Computed values

PBEsol+DMFT at 600 K gives CoF3Rb [Pm-3m] (double counting: following, kelvin: 600) a magnetic-ion character at the poorer band edge in DMFT, set to 0 if gapless or if a wide band determines the gap of 96 % and a DMFT average long-lived local moment per Co atom of 2.9 Bohr magnetons.
WC gives α-Ti ((0001) plane strained biaxially by +1.6%) a lowest zone-center optical phonon frequency (negative if imaginary) of 129.0 1/cm.
r²SCAN gives LiNpSiO5 [Cc] (remark: the magnetic order is undecided) a net magnetic moment μ of 0.25 μB per atom.
r²SCAN predicts that AlIn4Pt4 [R-3m] has a net magnetic moment μ of 0.00 μB per atom.
PBE gives cubic GaN (external pressure of 4 GPa) (remark: without LO-TO splitting) a highest-frequency Γ mode without LO–TO splitting of 531 1/cm. Experiment gives GaN (F-43m) at ambient pressure a highest zone-centre phonon of 552 cm⁻¹.
MACE-MPA-0+D3(BJ) (machine-learned potential) predicts that a sheet of BiSb3Te6 [Pm] (2 layers) has a cleaving energy of 0.50 J/m2.
r²SCAN predicts that L12 GeNi3 (keeping the Ni3Si lattice) (remark: doubtful: the average over energy may be far from the value at the Fermi level itself, and can even change the other way) has a DOS within ~0.2 eV of E_F of 0.531 states/eV per atom and a ⟨v_F⟩ of 1.625 10⁵ m/s.
DD-r2SCANH with spin-orbit coupling predicts that Mg2N3Nb [Cmc21] has a calculated energy band gap of 4.36 eV.